Calculated properties

PBE run on NaTl (space group Fd-3m, #227) finished: crystallographic density D_x = 6.67 g cm⁻³, E_hull (compound itself excluded from the hull) = -20 meV atom⁻¹, atomisation energy per atom = 1.66 eV per atom, total DOS at the Fermi energy = 0.39 per eV per atom
r2SCAN run on CeRh3B (space group Pm-3m, #221) finished: crystallographic density D_x = 10.24 g cm⁻³, E_hull (compound itself excluded from the hull) = -16 meV atom⁻¹, atomisation energy per atom = 6.09 eV per atom, total DOS at the Fermi energy = 0.81 per eV per atom
r2SCAN run on RaSr (space group Pm-3m, #221) finished: charge-current spin polarization P_j (majority spin positive) = 0.0 %
r2SCAN run on LiCo2FeS4 (space group C2) finished: ΔE_f = -0.7 eV per atom
r2SCAN run on YRuB2 (space group Pnma, #62) finished: ΔE_f = -0.6 eV per atom
B3LYP run on zinc-blende GaP (space group F-43m) finished: calculated energy gap = 2.9 eV; vs measured: band gap = 2.26 eV (approximate)
r2SCAN run on ZnHfO3 (space group R-3) finished: crystallographic density D_x = 8.41 g cm⁻³, atomisation energy per atom = 6.09 eV per atom
r2SCAN run on Ho2Ni3B6 (space group Cmmm) (remark: 4f moments left out; the magnetic order is undecided) finished: net magnetic moment μ = 0.0 μB/atom
HSE06 run on Cs2CuPdI5 (space group Pmm2) finished: calculated energy gap = 1.5 eV
r2SCAN run on CdIn2 (space group I4/mmm), wavelength: 4000, thickness: 10 finished: b* = 0.00, chroma C* = 0.00, solar absorptivity of a planar surface = 9 %, visible light transmittance of a film 10 nm thick = 16 %, width of the energy window where the principal components of Re ε differ in sign = 0.00 eV, 4000 nm reflectivity contrast between light polarizations = 0 points
r2SCAN run on GeW3O8 (space group P3m1, #156) finished: crystallographic density D_x = 9.95 g cm⁻³, E_hull (compound itself excluded from the hull) = 109 meV atom⁻¹, atomisation energy per atom = 6.20 eV per atom
r2SCAN run on NaOH (space group Imm2, #44) finished: cell volume per atom = 10 Å³/atom; vs measured: NaOH (P21/m): volume = 10.98 Å³/atom (diffraction)
HSE06 run on Ba(N3)I (space group P4/nmm, #129) finished: calculated smallest direct gap = 4.97 eV
LDA run on AuInBi (space group P4/nmm, #129) (remark: doubtful) finished: DOS near E_F (about ±0.2 eV) = 0.409 states/eV per atom
r²SCAN run on crystal of germanium grown at 800 °C with gallium impurities at a density of 10^20.28 cm⁻³ finished: base-10 logarithm of the hole concentration per cm³ = 20.28, acceptor ionization energy = 0.00847 eV, log10 of the solid solubility limit in atoms/cm³ = 20.88, dopant supersaturation = -0.496 eV
PBEsol run on Be3HgTe4 (space group P-43m, #215) finished: shear modulus (VRH average) = 28.29 GPa, Young's modulus E in the Hill approximation = 72.50 GPa, highest phonon frequency at q = 0 for the cell used in the calculation = 475.5 1/cm, energy relative to the composition-weighted average of HgTe and BeTe in their F-43m forms = 57.05 meV atom⁻¹, ν (Hill average) = 0.281, polycrystalline longitudinal sound velocity = 3.894 km/s
PBE run on Nb2W3 (space group Fmmm, #69) finished: K_0 = 246 GPa
PBEsol run on KH2PO3S (space group Cm, #8), (100) in-plane biaxial strain of +1% finished: low-frequency dielectric constant = 7
a learned potential, Reuss's bound at 300 K, on a structure that the potential relaxed and DFT didn't run on LaCo2B2 (space group P2_1/c, #14) finished: Reuss-averaged bulk modulus B_R at 300 K (ML potential) = 151.1 GPa
PBE run on L12 ZrAl3 (space group Pm-3m, #221) (remark: without LO-TO splitting) finished: highest optical phonon frequency at Γ = 319 1/cm
PBE run on Ni2Mn5O12 (space group P-1, #2) finished: cell volume per atom = 10 Å³/atom
r2SCAN run on PbLaSbO6 (space group P6_322, #182) finished: ion-clamped dielectric constant (r²SCAN) = 4.06
HSE06 run on Rb2SiF6 (space group Fm-3m, #225) finished: calculated smallest direct gap = 9.80 eV
PBEsol run on InGaAlP3 (space group P3m1, #156) finished: softest optical mode frequency at q = 0 (negative if unstable) = 57.15 1/cm